Computed values

Formula	Symmetry	System	Functional	Remark	Result	experiment
Hg$_{5}$At$_{2}$	No. 12	-	r2SCAN+rVV10	-	conduction-band density-of-states effective mass 0.27 m_0; N$_{c}$ at room temperature 3.5e+18 per cm³; energy separation to the next conduction band 0.49 eV; hole mass 0.52 m_0; m$_{dh}$* 1.3 m_0; effective density of states for holes at room temperature 3.8e+19 per cm³	-
BiCrO4F	C2/m	-	DFT-HSE06	-	electronic dielectric constant 4.04; refractive index n 2.01; optical anisotropy Δn 0.098; sub-bandgap reflectance 0.113; high-frequency polarizability α$_{∞}$ 13.5 Å³ per formula unit	-
Cu$_{3}$Mg$_{2}$Ca$_{2}$	No. 12	-	DFT-r2SCAN	-	Ca-3d N(E$_{F}$) per eV per Ca atom 0.57; Cu-3d N(E$_{F}$) per eV per Cu atom 0.062	-
LaSeCl	No. 62	-	r2SCAN and r2SCAN+rVV10	-	maximum polar-mode LO frequency ω$_{LO}$ 261 1/cm	-
HgS$_{0.114}$Te$_{0.886}$	No. 216	random solid solution	r2SCAN+rVV10	-	enthalpy of mixing 7.7 meV atom⁻¹; mixing enthalpy interaction parameter 0.153 eV per shared site; density ρ 7.86 g cm⁻³; excess volume relative to Vegard's law -0.2 %	-
Pd$_{3}$S	No. 63	-	DFT-r2SCAN	-	E$_{f}$ -0.3 eV/atom	-
Ti$_{3}$SiN$_{2}$	No. 194	substitutional germanium impurity at the silicon site, 1 of 8 replaced	DFT-r2SCAN	-	unit cell dimension a 2.973 Å; unit-cell edge length c 17.78 Å; average distance from the impurity site to the 12 nearest atoms 2.822 Å; relative change in volume per atom 0.324 %	-
P42/mcm AgTaF6(001) on Pbca HfO2(001)	-	-	r2SCAN+rVV10	-	ideal work of separation (W$_{sep}$) 1.37 J/m²; shortest interatomic distance across the interface 1.87 Å; interface dipole potential -1.33 eV	-
ScSb	P63/mmc	started as wurtzite	HISS	-	volume per atom 31 Å³/atom	ScSb (Fm-3m): volume 25.14 Å³/atom (diffraction)
Cr$_{3}$As	No. 223	-	DFT-r2SCAN	-	calculated energy gap 0.0 eV	-
GaLa$_{3}$O$_{6}$	No. 36	oxygen vacancy, Wyck. 8b, frac. coords. 0.16 0.01 0.27	r2SCAN with HSE06 band edges	further charges may be stable	number of unpaired electrons in the +2 charge state 0.00; number of unpaired electrons in the +1 charge state 1; number of unpaired electrons in the 0 charge state 0.00	-
ZnCd$_{2}$Se$_{3}$	No. 157	-	Stillinger-Weber (force field)	-	volume per atom 26 Å³/atom	-